DFT results

K1 O4 Rb2 Re1 in No. 82
functional: r²SCAN
computed direct band gap: 2.37 eV
computed band gap with SOC: 2.25 eV

C₁₂H₈O₂N₄ in No. 12
functional: HSE06
computed direct band gap: 2.23 eV
computed band gap with SOC: 2.00 eV

Ba1 F6 Mg1 in No. 12
functional: r²SCAN
computed direct band gap: 1.62 eV

Br7 Cs2 K1 Mn2 in No. 139
functional: r²SCAN+U+rVV10
computed direct band gap: 4.06 eV

Ge1 In1 Se1 in No. 166
functional: HSE06
computed direct band gap: 0.69 eV

Cd1 F1 O4 Re1 in No. 12
functional: HSE06
computed direct band gap: 5.34 eV
computed band gap with SOC: 5.28 eV
computed direct gap Eg,dir with spin-orbit coupling included: 5.32 eV

In1 O5 P1 Zn1 in No. 62
functional: HSE06
computed direct band gap: 4.68 eV

potassium hydroxide (KOH) in No. 36
functional: HSE06
computed direct band gap: 5.76 eV

Ca1 Hf1 N4 Y2 in No. 10
functional: HSE06
computed direct band gap: 0.49 eV
computed band gap with SOC: 0.48 eV
computed direct gap Eg,dir with spin-orbit coupling included: 0.48 eV

vanadium(V) oxide (V₂O₅) in No. 12
functional: HSE06
computed direct band gap: 3.31 eV
computed band gap with SOC: 3.14 eV
experimental value: V2O5 (Pmmn): smallest direct gap = 2.3 eV (powder, diffuse reflectance), band gap = 2.24 eV (single crystal)

Ag1 Cl8 Li2 Ru1 in No. 10
functional: HSE06
computed direct band gap: 1.33 eV

aluminum arsenite (AlAsO₃) in No. 148
functional: HSE06
computed direct band gap: 6.14 eV
computed band gap with SOC: 5.54 eV
mass density: 3.43 g/cm^3
energy above the convex hull of competing phases: -6 meV/atom

monoclinic strontium chromate
functional: HSEsol
computed direct band gap: 4.46 eV

BaHfN2 in P4/nmm
functional: GW (G₀W₀@r²SCAN)
computed direct band gap: 2.52 eV
quasiparticle weight at the valence band maximum: 0.76
quasi-particle pole strength at the conduction band bottom: 0.80
computed band gap with SOC: 2.43 eV
computed direct gap Eg,dir with spin-orbit coupling included: 2.43 eV
experimental value: smallest direct gap = 2.18 eV (298 K, diffuse reflectance), band gap = 2.17 eV (polycrystal, optical absorption edge)

Au2 O3 Sn1 in No. 19
functional: HSE06
computed direct band gap: 1.46 eV
mass density: 9.34 g/cm^3
energy above the convex hull of competing phases: 439 meV/atom

Ca3 Mn1 O6 Zn1 in No. 167
functional: GW (G₀W₀@r²SCAN)
computed direct band gap: 4.74 eV
computed band gap with SOC: 4.62 eV
quasiparticle weight at the valence band maximum: 0.73
quasi-particle pole strength at the conduction band bottom: 0.72